[r2SCAN meta-GGA] Fe15GaGe4 (P4/mmm, no. 123): density = 8.13 g/cm³, energy above competing phases = 0 meV/atom, cohesive energy = 4.50 eV/atom, states at Fermi level = 0.38 per eV per atom
[Boltzmann equation in PBEsol] alpha-Si3N4, temperature: 300, grain: 20: mean lattice thermal conductivity at 300 K by the Boltzmann equation in PBEsol = 119.79 W/(m K), lattice thermal conductivity in its worst direction at 300 K by the Boltzmann equation in PBEsol = 108.34 W/(m K), ratio of the best direction's lattice thermal conductivity to the worst's at 300 K by the Boltzmann equation in PBEsol = 1.32, mean width of the phonons, as a share of their frequency, at 300 K by the Boltzmann equation in PBEsol = 0.21 %, share of the lattice thermal conductivity that is tunnelling between modes at 300 K by the Boltzmann equation in PBEsol = 0.43 %, mean lattice thermal conductivity in grains of 20 nm at 300 K by the Boltzmann equation in PBEsol = 11.76 W/(m K); vs lab value: thermal conductivity 59 W/(m K) (300 K)
[a learned potential] amorphous Si26.1Sc5.4Mg3.8Al3.1O47.4N14.2: density = 2.752 g/cm³, number density = 78.595 atoms/nm³, mean coordination of the cations = 4.313
[HSE06 hybrid DFT] vlodavetsite (Ca2Al(SO4)2ClF2·4H2O), (101) facet, terminated by a half layer of Cl, with H beneath, from the bulk band edges: surface ionization energy = 8.44 eV
[r2SCAN+rVV10] monolayer Bi2Se3 on Al(110) (remark: the sheet didn't stay whole): unrelaxed work of separation = 1.625 J/m², spacing = 2.193 Å, work function of the contact = 4.128 eV, change of vacuum level on adding the sheet = 0.646 eV
[r2SCAN shifted to the HSE06 gap] NaGaCl2F2 (Cmcm, no. 63): refractive index at long wavelengths = 1.56, electronic permittivity = 2.43, refractive index at 589 nm = 1.58, birefringence at long wavelengths = 0.118, birefringence at 589 nm = 0.126, Abbe number = 52
[r2SCAN meta-GGA] Sr3Pt2O7 (Cmc21): density = 7.87 g/cm³, energy above competing phases = 30 meV/atom, cohesive energy = 4.98 eV/atom
[r2SCAN meta-GGA] Ba2AgTeO6 (Fm-3m, no. 225): interband ε2 (3 eV) = 0.35, interband ε2 (5 eV) = 2.1
[r2SCAN meta-GGA] YZr2Pt2CuSb4 (Cc, no. 9): volume = 21.3 Å³/atom
[r2SCAN with HSE06 band edges] Ba2ScSbO6 (Fm-3m), Sb vacancy, in the growth that favours it most (remark: further charges may be stable): formation energy with Fermi level at valence band top (charge +2) = 3.60 eV, formation energy with Fermi level at valence band top (charge +1) = 5.20 eV, formation energy with Fermi level at valence band top (charge 0) = 6.43 eV, formation energy with Fermi level at valence band top (charge -1) = 8.02 eV, formation energy with Fermi level at valence band top (charge -2) = 10.25 eV, formation energy with Fermi level at valence band top (charge -5) = 16.41 eV
[r2SCAN with HSE06 band edges] Na8Ga2O7 (P2_1/c, no. 14), point defect Na_{i}: transition level above valence band (+1/0) = 3.90 eV, transition level below conduction band (+1/0) = 0.08 eV
[r2SCAN meta-GGA] ScNi4Au (F-43m), +1.2% uniaxial strain along [111]: lattice constant a = 6.767 Å, density = 10.22 g/cm³, mean distance to the nearest neighbour = 2.517 Å, shortest distance from Au to its first shell of neighbours = 2.792 Å, longest distance from Au to its first shell of neighbours = 2.954 Å, mean transverse strain = -0.329 %; vs lab value: unstrained ScNi4Au (MgSnCu4 type, F-43m): a = 6.828 Å (X-ray powder diffraction)
[DFT-LDA] RhCo3 (P-6m2), -1% uniaxial strain along [0001]: net magnetic moment = 1.27 μB/atom
[r2SCAN meta-GGA] SnO2 (Pnma, no. 62): energy above hull = 123 meV/atom, cohesive energy = 4.73 eV/atom, density = 6.11 g/cm³, formation energy with spin-orbit coupling = -1.739 eV/atom; vs lab value: SnO2 (P42/mnm): cohesive energy 4.76 eV per atom (heats of formation), formation enthalpy -577.6 kJ/mol, or -1.995 eV/atom (298 K); SnO2 (tetragonal, P42/mnm): density 6.9 g/cm³
[r2SCAN meta-GGA] La4CNF2 (P2/m, no. 10): nearest neighbours (La–N) = 2.56 Å, nearest neighbours (La–C) = 2.58 Å, nearest neighbours (La–F) = 2.75 Å
[r2SCAN meta-GGA] Zr5O2N (C2/c, no. 15): mean Bader basin volume (Zr) = 17.4 Å³, mean Bader basin volume (O) = 10.5 Å³, mean Bader basin volume (N) = 12.3 Å³
[r2SCAN meta-GGA] LiCdPTe4 (I-4), -0.8% uniaxial strain along [110]: volume = 34.2 Å³/atom
[HISS] HNiOCl (R3m), (010) surface, 8.1 Å film: net magnetic moment = 0.50 μB/atom
[r2SCAN meta-GGA] Ba3Pt7Au2 (R-3m, no. 166): resistivity times mean free path along worst axis = 27.0 ×10⁻¹⁶ Ω m²
[r2SCAN meta-GGA] CuAu3Zn (C2/c, no. 15): states at the Fermi level per eV per atom of its element (Cu 3d) = 0.098, states at the Fermi level per eV per atom of its element (Au 5d) = 0.069, states at the Fermi level per eV per atom of its element (Zn 3d) = 0.006
[HSE06 hybrid DFT] SbSiTe3 (R-3, no. 148): computed least direct gap = 0.92 eV, computed band gap with spin-orbit coupling = 0.66 eV; vs lab value: band gap 0.6 eV (powder, optical absorption edge)
[r2SCAN+rVV10] amorphous La32.1Lu9.6O50.2N8.2 (remark: a learned potential made the glass): Cahill-Pohl minimum thermal conductivity at 300 K = 0.66 W/(m K), Cahill-Pohl minimum thermal conductivity at high temperature = 0.71 W/(m K), longitudinal speed of sound = 4.32 km/s, transverse speed of sound = 2.11 km/s
[r2SCAN+rVV10] VW3Se8 (P-6m2, no. 187): mean phonon frequency = 191 cm-1, Debye temperature of the mean phonon frequency = 366 K, widest phonon gap = 0 cm-1, zero point energy = 35.4 meV/atom, isochoric specific heat at 298 K = 0.224 J/(g K)
[r2SCAN meta-GGA] ScHfRh2 (P4/mmm, no. 123): states at the Fermi level = 0.75 per eV per atom
[r2SCAN meta-GGA] L12 TiPt3 (Pm-3m, no. 221): plasma frequency = 2.41 eV, rms Fermi velocity = 3.70 ×10⁵ m/s, resistivity times mean free path = 37.0 ×10⁻¹⁶ Ω m²
[rev-vdW-DF2] CsAuCl4 (C2/c, no. 15): net magnetic moment = 0.00 μB/atom
[r2SCAN+U] alpha-Cu(IO3)2: volume = 14.7 Å³/atom
[r2SCAN meta-GGA] LaAuGa (Imm2, no. 44), (001) facet, terminated by a half layer of Au, with 2 Ga beneath: work function = 4.29 eV
[r2SCAN+rVV10] C6H12Li2O12S2 (P-1, no. 2): volume = 8.8 Å³/atom; vs lab value: volume 9.38 Å³/atom (295 K, diffraction)
[r2SCAN with HSE06 band edges] sellaite (MgF2), point defect S_{F} (remark: further charges may be stable): zero phonon line (hole capture at charge -1) = 5.68 eV, relaxation energy (hole capture at charge -1) = 2.07 eV, mean phonon energy (hole capture at charge -1) = 45 meV, lower bound on the Huang Rhys factor (hole capture at charge -1) = 46.4, classical barrier to nonradiative capture (hole capture at charge -1) = 1.57 eV, emission peak if radiative (hole capture at charge -1) = 3.61 eV
[GW (G0W0@r2SCAN)] ZrTi2O6 (Cm, no. 8): computed least direct gap = 4.95 eV, quasiparticle weight at valence top = 0.75, quasiparticle weight at conduction bottom = 0.74, computed band gap with spin-orbit coupling = 4.95 eV, computed least direct gap with spin-orbit coupling = 4.95 eV
[HSE06 hybrid DFT] ZrNbAl4 (F-43m, no. 216): density of states within about 0.2 eV of the Fermi level = 0.318 states/eV per atom, shear modulus (Hill average) = 99.71 GPa, Young's modulus (Hill average) = 240.4 GPa, elastic constant C11 = 278.5 GPa, elastic constant C12 = 64.77 GPa, elastic constant C44 = 95.20 GPa